Computed values

CY4 (space group P-3m1) was studied in DFT-r2SCAN, where its position of the reflectivity dip equals 450 nm and its R at the reflectance dip equals 39 %.
K2CdAu4S4 (space group Ibam) was studied in r2SCAN shifted to the HSE06 gap, where its static refractive index n(0) equals 2.38, its electronic dielectric constant equals 5.67, its index of refraction at 589 nm equals 2.53, its Δn (long-wavelength limit) equals 0.093, its refractive-index anisotropy at 589 nm equals 0.118 and its Abbe number Vd equals 12.
a Rh4Sc5Si10(221) slab (space group P4/mbm) (top layer 2 Si, then Sc) was studied in DFT-r2SCAN, where its electron work function equals 4.01 eV.
Within DFT-HSE06, RaCr(AsO4)2 (space group C2/m) is found to have a magnitude of the largest Cr magnetic moment within atomic spheres of 1.70 Bohr magnetons.
phosphonium bromide (space group P4/nmm) was studied in r2SCAN+rVV10, where its average net Bader charge per P atom equals 2.57 e, its average net Bader charge per H atom equals -0.47 e and its average net Bader charge per Br atom equals -0.69 e.
Within r2SCAN+rVV10, amorphous 60Al2O3–32GeO2–8ZrO2 (mol%) (remark: a learned potential made the glass) is found to have a cv (harmonic, 500 K) of 0.842 J/g·K and a cv (harmonic, 600 K) of 0.885 J/g·K.
O1-nickel(IV) oxide was studied in r2SCAN+rVV10, where its heat of formation equals -0.93 eV per atom.
Within r2SCAN+rVV10, magnesium monoxide is found to have a bulk modulus K of 170 GPa. When it is measured, the bulk modulus is 159.9 GPa (periclase, single crystal, 298 K, isothermal, ultrasonic interferometry).
As3Be4Na (space group P4/mmm) was studied in mBJ, where its average electron effective mass equals 0.45 m₀.
Within r2SCAN+U shifted to the HSE06 gap, CrPaSi2O8 (space group I-4m2) is found to have a static refractive index n(0) of 2.00, an electronic dielectric constant of 4.01, an index of refraction at 589 nm of 2.07, a Δn (long-wavelength limit) of 0.007, a refractive-index anisotropy at 589 nm of 0.032 and an Abbe number Vd of 17.
AgAlAu4Mg2 (space group R-3m) was studied in DFT-r2SCAN, where its bare conduction-electron plasma energy Ep equals 7.58 eV, its smallest principal value of unscreened ħω_p equals 7.04 eV, its plasmonic quality factor −ε1/ε2 at 633 nm equals 0.95, its solar-weighted absorptance of an optically thick sample equals 19 %, its visible transmittance T_vis at a film thickness of 10 nm equals 19 % and its width of the energy range where the principal components of Re ε differ in sign equals 0.00 eV.
DyFeSi (space group P4/nmm) was studied in DFT-r2SCAN (remark: 4f moments left out), where its largest local moment equals 2.34 Bohr magnetons, its spontaneous magnetization equals 0.00 T, its magnitude of the spin polarisation of the Fermi-level density of states equals 0.00 % and its lowest energy among non-FM spin configurations, referenced to FM equals -11 meV per magnetic atom. When it is measured, the saturation moment per atom is 1.73 μB (PbFCl type).
Within SCAN0, Ba2BiLaO6 (space group R-3) is found to have a theoretical band gap of 5.02 eV. As measured, Ba2BiLaO6 (C2/m) has a band gap of 1.6 eV (optical absorption).
P2ScZr2 (space group P4/mbm) was studied in DFT-r2SCAN, where its heat of formation equals -1.35 eV per atom.
Within r2SCAN+SOC, ClF2Li3 (space group Immm) is found to have a spin splitting of the valence band of 0.00 meV, a valence-band linear Rashba/Dresselhaus spin-splitting coefficient of 0.00 eV Å, a spin splitting ΔCB of 0.00 meV and a linear spin-splitting coefficient of the conduction band of 0.00 eV Å.
CrNa3S6V2 (space group C2/m) was studied in DFT-r2SCAN, where its formation energy relative to the convex hull equals 4 meV atom⁻¹, its atomization energy per atom equals 4.12 eV per atom and its ρ equals 3.18 g/cm3.